Calculated properties

r2SCAN+rVV10 predicts that the barium uranium telluride BaUTe₄ [C2/m] (at 600 K) has a median mean free path of heat carriers of 6.5 nm, a median heat-carrier speed of 1.5 km s⁻¹ and a median relaxation time of heat-carrying phonons of 4.3 ps.
r²SCAN gives the magnesium chromium germanide MgCr₆Ge₆ [Amm2] a 3d-projected local density of states at the Fermi level per eV per chromium atom of 0.35, a 4s-projected local density of states at the Fermi level per eV per germanium atom of 0.023 and a 4p-projected local density of states at the Fermi level per eV per germanium atom of 0.14.
r²SCAN predicts that CaCm(PO₄)₂ [P1̄] has an EFG tensor eigenvalue Vzz for Ca of 2.32 ×10²¹ V/m², an EFG asymmetry parameter η at the Ca site of 0.37, a magnitude of e²qQ/h at the Ca site of 2.29 MHz and a highest Ca NQR frequency of 0.484 MHz.
r²SCAN predicts that the platinum fluoride PtF₃ [R3̄] has an electron band mass of 3.10 mₑ.
r²SCAN predicts that the Zr-Pd-Pt compound ZrPdPt₂ [P4/mmm] has a modulus of elasticity in shear of 104 GPa, an E-modulus of 270 GPa, a Poisson ratio (ν) of 0.30, a mass per unit volume of 15.1 g/cc, a bulk modulus of elasticity of 223 GPa and a Ranganathan–Ostoja-Starzewski anisotropy index of 0.18.
r²SCAN predicts that the yttrium zirconium oxide Y₂Zr₂O₇ [C2/m] (remark: without LO-TO splitting) has a highest optical phonon frequency at Γ of 833 1/cm.
r2SCAN+rVV10 with HSE06 band edges gives monolayer α-In2Se3 (tetrahedral In down) on HfSiS (remark: this method failed a lab check: a barrier's change between two contacts, against spectra) a barrier height ΦBn of 0.662 eV and a barrier height ΦBp of 0.876 eV.
r²SCAN predicts that BaSrGa4O8 [Imm2] (at 600 K) has a third- to second-order force ratio F3/F2 in percent at classical thermal displacements of 25, a four-phonon share of heat-carrying phonon scattering in per cent of 24 and a Wigner coherence term as a percentage of total κL of 39.
r²SCAN gives F on N's site next to Li on Ga's site in wurtzite GaN [P63mc] a complex binding energy (F_N•• + Li_Ga′ -> (F_N-Li_Ga)•, energy released on pairing) of 2.06 eV and a complex binding energy (F_N•• + Li_Ga′′ -> (F_N-Li_Ga)×, energy released on pairing) of 2.82 eV.
HSE06 gives vacancy-mediated Ge diffusion on the Ti sublattice in titanium oxide TiO₂ (rutile, q = -4) (remark: this method missed its lab check) a migration energy Em parallel to [0 0 1] of 1.56 eV.
r²SCAN predicts that Ag4Au5Ga [P-1] has a N(EF) with SOC of 0.28 per eV per atom.
PBEsol+SOC predicts that the Mn-Sn-Al compound Mn₂SnAl [P4/mmm] has a density of states within about 0.2 eV of the Fermi energy of 0.919 states/eV per atom, a largest on-site spin moment of 2.228 μ_B and a highest atom-resolved orbital moment mL in absolute value of 0.040 μ_B.
r2SCAN+U gives the europium platinum boride EuPt₄B [P6/mmm] a Curie point of 34 K, a molecular-field ordering temperature of 43 K and a spin-wave bandwidth of 4.8 meV.
vdW-DF2 predicts that AlB2-type CrB₂ (+0.75% biaxial strain in the (11-20) plane) has a density of states within about 0.2 eV of the Fermi energy of 0.649 states/eV per atom, a ⟨vF⟩ of 2.966 10⁵ m/s, a spin polarisation near the Fermi level of 52.78 % and a largest on-site spin moment of 1.729 μ_B. When unstrained CrB2 (hexagonal C32 (AlB2-type), P6/mmm) is measured, the ordered moment is 0.5 μB (single crystal, for Cr, neutron scattering).
vdW-DF3-opt1 gives the scandium lead titanium oxide Sc₂PbTiO₆ [R3] a lowest optical phonon frequency at Γ (imaginary shown as negative) of 81.97 1/cm.
r²SCAN gives the Sc-Ni-Pt compound Sc₂Ni₃Pt₃ [Pmmm] an absolute value of the spin moment μS at the Ni site (SOC included) of 0.47 μ_B and a net μ_spin (SOC) of 1.17 μB per formula unit.
r2SCAN+U predicts that a (110) slab of lithium lanthanum nickel oxide LiLa₄NiO₈ [Cmmm] (outermost layer half a plane of Li, subsurface La) has a mean in-plane tensile surface stress of 0.6 N/m.
r²SCAN gives Na₄CuPoO₆ [C2/c] a hole effective mass along a direction 10° from [101] of 16 mₑ.
r²SCAN predicts that In₂Te₂S [Imm2] (remark: signs depend on the cell's orientation) has a second-order non-linear optical coefficient d31 of -72.8 pm/V, a second-order non-linear optical coefficient d32 of 55.1 pm/V and a second-order non-linear optical coefficient d33 of -27.5 pm/V.
r2SCAN+U gives BaMnP₂O₇ [P2₁/c] a ΔHf of -2.80 eV per atom.
r²SCAN predicts that the Zr-Au-Zn compound ZrAu₂Zn [Pmmn] has a bare conduction-electron plasma energy Ep of 5.12 eV, a lowest of the three principal unscreened plasma energies of 4.88 eV, a lowest volume plasmon energy Ep of 12.63 eV, a plasmonic figure of merit −ε′/ε″ at 633 nm of 0.17, a total solar absorptance of an opaque surface of 43 % and a visible light transmission (VLT) through a 10 nm film of 31 %.
HSE06 gives Lu on La's site in amorphous La2O3 (mean over sites) (remark: this method failed its lab check; a learned potential made the glass) a (0/+) charge transition level above the VBM of 0.66 eV and a (0/+) charge transition level below the CBM of 4.08 eV.
r2SCAN with HSE06 band edges gives Pd on Si's site in beta-Si3N4 [P63/m] a (3-/2-) charge transition level above the VBM of 3.97 eV, a (3-/2-) charge transition level below the CBM of 1.80 eV, a (4-/3-) charge transition level above the VBM of 4.54 eV and a (4-/3-) charge transition level below the CBM of 1.23 eV.
r²SCAN gives the Fe-Ir compound Fe₂Ir [C2/m] a fractional change in magnetic moment per fractional change in volume of 0.83 and a bulk modulus of elasticity of 210 GPa.
GAM gives the Ti-Nb-Fe-Pd compound Ti₂NbFe₂Pd [I4/mmm] a density of states within about 0.4 eV of the Fermi energy of 0.908 states/eV per atom.
r²SCAN predicts that CsIO₃ [R3m] has a ΔHf of -1.05 eV per atom. In experiments on CsIO3 (phase not stated), the formation enthalpy is -1.09 eV/atom (298 K).
BEEF-vdW predicts that the point defect Mg_Co× in magnesium ruthenium cobalt carbide MgRuCo₂C [P4/mmm] (30-atom cell, from the pure elements) (remark: doubtful: it includes the strain energy of another functional's geometry) has an energy of formation of 0.67 eV.
r²SCAN gives the silver bismuth oxide AgBi₃O₆ [Cmc2₁] an Ag 4d orbital occupancy per atom of 9.5, an occupied Ag 4d band centre relative to EF of -3.57 eV, a Bi 6s orbital occupancy per atom of 1.7, an occupied Bi 6s band centre relative to EF of -8.90 eV, a Bi 6p orbital occupancy per atom of 1.3 and an occupied Bi 6p band centre relative to EF of -4.39 eV.
CHGNet 0.3.0 (machine-learned potential) predicts that In4N2PSb [P3m1] (-1% biaxial strain in the (0001) plane) (remark: doubtful: it relaxed to a cell whose proportions differ from the given one's by over 8%; without LO-TO splitting) has a highest optical phonon frequency at Γ of 401 1/cm.
r2SCAN+rVV10 gives the rubidium sodium zirconium bromide RbNaZrBr₆ [P3̄1c] an electron band mass of 9.30 mₑ.
HSE06 gives C₉H₁₀ [P2₁/c] a calculated band gap Eg of 4.04 eV.
r²SCAN gives Sc4BiAsTe2 [P2/m] a Sc 3d orbital occupancy per atom of 1.9, an occupied Sc 3d band centre relative to EF of -2.73 eV, a Bi 6s orbital occupancy per atom of 1.6, an occupied Bi 6s band centre relative to EF of -11.54 eV, a Bi 6p orbital occupancy per atom of 4.0 and an occupied Bi 6p band centre relative to EF of -2.97 eV.